| Crystal | Symmetry | Case | Functional | Remark | Result | expt. |
|---|---|---|---|---|---|---|
| orthorhombic Li2SiSeS2 | Cmc21 | - | DFT (r2SCAN) | - | computed VBM–CBM gap 3.35 eV | - |
| Ag2InAlTe2Se2 | P1 | - | DFT (LDA) | - | lowest q = 0 optical phonon frequency ν_opt (minus sign if imaginary) 31.56 1/cm | - |
| rhombohedral trimethylamine borane | R3m | - | r2SCAN+rVV10 shifted to the HSE06 gap | - | lowest photon energy with direct absorption coefficient α_dir ≥ 1 μm⁻¹ 8.09 eV; computed onset–gap separation (E_onset − E_gap) 0.10 eV; lowest photon energy with direct absorption coefficient α_dir ≥ 10 μm⁻¹ 8.14 eV; α_dir(589 nm) 0.00 per μm; theoretical maximum power conversion efficiency of a 0.5 μm thick solar cell from direct absorption 0.0 % | - |
| monoclinic C10H9BrClNO2 | P21 | - | r2SCAN+rVV10 | - | number of electrons in occupied 2p states per C atom 2.7; normalized first moment of the occupied C 2p projected density of states about the VBM -4.75 eV; number of electrons in occupied 1s states per H atom 0.7; normalized first moment of the occupied H 1s projected density of states about the VBM -5.59 eV; number of electrons in occupied 2p states per O atom 4.6; normalized first moment of the occupied O 2p projected density of states about the VBM -3.43 eV | - |
| rhombohedral Na4CaP2 | R-3m | - | DFT (r2SCAN) | - | computed VBM–CBM gap 1.50 eV | - |
| Rh | I4/mmm | - | HISS | - | atomic volume 13.7 Å3/atom | Rh (Fm-3m): volume = 13.75 Å³/atom (diffraction) |
| orthorhombic La2Pt4In3 | Cmce | - | DFT (r2SCAN) | - | computed fundamental gap including spin–orbit effects 0.00 eV | - |
| film of orthorhombic MgGeN2 (100) on Nowotny–Juza LiZnN (100) | - | - | r2SCAN+rVV10 with HSE06 band edges | - | valence band offset ΔEv (positive if lower in LiZnN) -1.56 eV; conduction band offset ΔEc (positive if lower in LiZnN) 0.70 eV | - |
| monoclinic Rh2Al9 | P21/c | - | DFT (r2SCAN) | - | elastic tensor component C46 0.1 GPa | - |
| monoclinic Ca5Sb2 | C2/c | - | r2SCAN+rVV10 | - | elastic tensor component C46 2.8 GPa | - |
| cubic HfAuAl | F-43m | - | GW (G0W0 from r2SCAN) | - | computed direct band gap 1.254 eV | - |
| cubic YScAgCu(1 1 0) surface | F-43m | 4.8 Å thick film | DFT (r2SCAN) | - | work function Φ 3.28 eV | - |
| rhombohedral CdInSbTe | R3m | substitutional carbon impurity at the antimony site | r2SCAN+rVV10 with HSE06 band edges | - | E(0/-) - E_VBM 0.03 eV; E_CBM - E(0/-) 0.78 eV | - |
| orthorhombic BaAg2ZnGa | Imm2 | - | DFT (r2SCAN) | - | free-carrier plasma energy without interband screening 4.57 eV; lowest unscreened intraband plasma energy over electric-field directions 3.56 eV; lowest volume plasmon energy Ep 9.61 eV; plasmonic quality factor −ε1/ε2 at 633 nm 0.64; total solar absorptance of an opaque surface 31 %; visible transmittance T_vis at a film thickness of 10 nm 28 % | - |
| full-Heusler Co2TiSi | - | - | DFT-PBE | - | formation energy per atom -0.67 eV/atom | formation enthalpy = -245.6 kJ/mol (powder, 298 K, high-temperature direct synthesis calorimetry) |
| tetragonal Nb5Zn | P4/mmm | - | DFT (r2SCAN) | - | hyperbolic window width 0.00 eV; mean interband ε″ (800–2500 nm) 56 | - |
| monoclinic Sr2GdIrO6 | C2/m | - | DFT (r2SCAN) | - | saturation magnetisation μ_0M_s 0.42 T; P(EF) 100 % | - |
| tetragonal ordered Mg0.25Zn0.75O | P-4m2 | at the lattice parameters of CdZn3O4 | BLYP | - | computed VBM–CBM gap 1.07 eV | Mg0.25Zn0.75O (alloy, P63mc): band gap = 3.83 eV (film, optical absorption) |
| monoclinic SrPoO3·H2O | P21/c | - | r2SCAN+rVV10 | - | E_hull 6 meV per atom; energy of cohesion 4.24 eV/atom; ρ 5.60 g/cm³; ΔHf (incl. SOC) -1.619 eV/atom | - |
| post-perovskite MgGeO3 | Cmcm | interstitial Mg | r2SCAN with HSE06 band edges | - | number of singly occupied orbitals in the +2 charge state 0.00; number of singly occupied orbitals in the +1 charge state 1; number of singly occupied orbitals in the 0 charge state 0.00 | - |
| triclinic Au8InSb2 | P-1 | - | DFT (r2SCAN) | - | Au-5d N(EF) per eV per Au atom 0.088; In-5s N(EF) per eV per In atom 0.14; In-5p N(EF) per eV per In atom 0.34; Sb-5s N(EF) per eV per Sb atom 0.083; Sb-5p N(EF) per eV per Sb atom 0.44 | - |
| BaNi3Sn2 | P63/mmc | - | DFT (r2SCAN) | - | ρ × λ (worst axis) 34.0 ×10⁻¹⁶ Ω m² | - |
| trigonal Sc2AlF9(01-11) surface | P-3m1 | terminated by half a layer of F over F and Sc2AlF6 | DFT (r2SCAN) | - | displacement of surface fluorine atoms away from the middle of the slab 0.02 Å | - |
| AgSn5 | Cmmm | - | DFT (r2SCAN) | - | atomic volume 26.2 Å3/atom | - |
| tetragonal In2GaTe2S | P4mm | at 2 gigapascals | DFT (LDA) | - | atomic volume 25.3 Å3/atom | - |
| tetragonal Sr4Bi2Sb | I-42d | - | r2SCAN+rVV10 | - | minimum Sr–Sb interatomic distance 3.34 Å; minimum Sr–Bi interatomic distance 3.37 Å | - |
| monoclinic NiSnF4 | C2/c | - | r2SCAN+U | - | atomic volume 15.8 Å3/atom | - |
| monoclinic MgCd3S3Te | Cm | substitutional antimony impurity at the tellurium site (next to 3 Cd and 1 Mg), 1-in-4 replacement | PBEsol+D3 | doubtful | total spin moment ms of the cell 0.135 μB; max. atomic spin moment ms 0.060 μB | - |
| rhombohedral ZrNb(PO4)3 | R3c | - | DFT (r2SCAN) | - | effective mass of holes in the a–b plane 5.9 m_0; c-axis hole effective mass 5.3 m_0 | - |
| triclinic C8H14O4 | P1 | - | r2SCAN+rVV10 | - | E_hull 111 meV per atom; energy of cohesion 4.52 eV/atom; ρ 1.40 g/cm³ | - |
| tetragonal Ti9ZnGa2 | P4/mmm | - | DFT (r2SCAN) | - | zinc electric field gradient (Vzz) -0.18 ×10²¹ V/m²; EFG asymmetry (Zn) 0.00; Zn quadrupolar coupling magnitude 0.532 MHz; maximum zinc nuclear quadrupole resonance (NQR) frequency 0.160 MHz; gallium electric field gradient (Vzz) -0.48 ×10²¹ V/m²; EFG asymmetry (Ga) 0.00 | - |
| orthorhombic SrCaCuSb2 | Cmc21 | - | r2SCAN+rVV10 | - | Fermi-level density of states g(EF) in the presence of SOC 0.50 per eV per atom | - |